First-principles data

With r2SCAN, we obtain for PbSnGe2Si8 [P1] (-1.2% biaxial strain in the (010) plane) a lowest optical phonon at the zone centre (negative if imaginary) of 59.55 cm⁻¹.
Calculations on interstitial N in WYN3 [C2/c] (in the growth that favours it most) with r²SCAN with HSE06 band edges (remark: further charges may be stable) yield a formation energy with Fermi level at valence band top (charge -3) of 11.25 eV.
Calculations on Cu2HgSbSe2S2 [Fmm2] (1 + 1 superlattice) with WC yield a reflectance at 589 nm of 37.60 %, a refractive index at 589 nm of 3.270, an extinction coefficient at 589 nm of 1.652, a refractive index at 193 nm of 1.662 and an extinction coefficient at 193 nm of 1.966.
With r²SCAN+rVV10 shifted to the HSE06 gap, we obtain for NbK2Cl6 [P4/mnc] a theoretical onset above band gap of 0.29 eV, an onset of direct absorption at 10 per μm of 1.77 eV, a direct absorption at 589 nm of 0.30 per μm and an efficiency of an ideal solar cell 0.5 μm thick by direct absorption of 11.6 %.
Calculations on Ag2RuLa6 [P21/c] with r2SCAN yield a plasma frequency of 1.87 eV, a rms Fermi velocity of 2.12 ×10⁵ m/s, a resistivity times mean free path of 31.9 ×10⁻¹⁶ Ω m², a lowest plasma frequency of 1.63 eV, a highest plasma frequency of 2.17 eV and a resistivity times mean free path along best axis of 25.0 ×10⁻¹⁶ Ω m².
Calculations on Cu2Pd8Se [Immm] with r2SCAN yield a states at the Fermi level of 0.59 per eV per atom.
With r²SCAN+rVV10, we obtain for SrRbGeCl5 [C2/c] a distance to the next valence band of 0.00 eV.
With r2SCAN, we obtain for W2Ta2C3 [Pmc21] a density of 15.50 g/cm³, an energy above competing phases of 184 meV/atom, a cohesive energy of 8.07 eV/atom and a states at Fermi level of 0.40 per eV per atom.
Calculations on C12H16N6Zn [Fddd] with r²SCAN+rVV10 yield a theoretical least direct gap of 3.26 eV.
Calculations on Li2Ge2O5 [Ccc2] with HSE06 yield a net moment of 0.00 μB/atom.
Calculations on RhGe [Pnma] with optB86b-vdW yield a lattice constant a of 5.686 Å, a lattice constant b of 3.309 Å and a lattice constant c of 6.440 Å. Experimentally, it has a = 5.7, b = 3.25, c = 6.48 Å (diffraction, on the paper's own axes).
Calculations on Al4Au2CaSi [P4/nmm] with r2SCAN yield a mean interband ε2 from 800 to 2500 nm of 32.
With r2SCAN, we obtain for CrCoRuAl [F-43m] a gap slope with pressure of 2.3 meV/GPa, a theoretical gap slope with log volume of -0.47 eV, a theoretical least direct gap slope with log volume of -0.47 eV, a log moment slope with log volume of 1.74 and a hydrostatic bulk modulus of 200 GPa.
With r²SCAN+rVV10, we obtain for TlK2CsBr4 [P2/m] a distance to the next valence band of 0.49 eV.
Calculations on edenharterite (PbTlAs3S6) with r2SCAN yield a theoretical band gap of 1.98 eV.
With r2SCAN, we obtain for a (11-2)-oriented Ga3RhDy2 surface [Cm] a surface energy of 1.22 J/m2.
With r²SCAN+rVV10, we obtain for RuBr3 [P63/mcm] a mean Bader charge (Ru) of 0.85 e and a mean Bader charge (Br) of -0.28 e.
With r2SCAN, we obtain for AuGaO2 [P63/mmc] a mean phonon frequency of 322 cm-1, a Debye temperature of the mean phonon frequency of 617 K, a widest phonon gap of 0 cm-1, a zero point energy of 59.8 meV/atom and an isochoric specific heat at 298 K of 0.265 J/(g K).
With r2SCAN, we obtain for ZrCoPdAl [F-43m] a plasma frequency of 3.56 eV, a rms Fermi velocity of 4.68 ×10⁵ m/s and a resistivity times mean free path of 18.6 ×10⁻¹⁶ Ω m².
Calculations on Rh2SmGe2 [I4/mmm] with r2SCAN yield an elastic constant (C11) of 225 GPa, an elastic constant (C12) of 110 GPa, an elastic constant (C13) of 97.7 GPa, an elastic constant (C33) of 210 GPa, an elastic constant (C44) of 77.6 GPa and an elastic constant (C66) of 101 GPa.
Calculations on a (001)-oriented NaCl-type PuSb surface (12.3 Å film) with PBEsol yield a surface energy of 0.74 J/m2.
Calculations on Mn2BiSrO6 [I4mm] with r²SCAN, with independent particles yield a film's extinction coefficient k at 365 nm of 0.32 and a film's refractive index n at 365 nm of 2.81.
Calculations on Ni2BaAs2O8 [R-3] with r²SCAN+rVV10 yield a largest spin moment on one atom of 1.694 μB. Experiment gives it an ordered moment of 2 μB (for Ni, 4.2 K, neutron diffraction).
With r²SCAN+rVV10, we obtain for B3ON2F [P21] a shear modulus of 27 GPa and a Young's modulus of 69 GPa.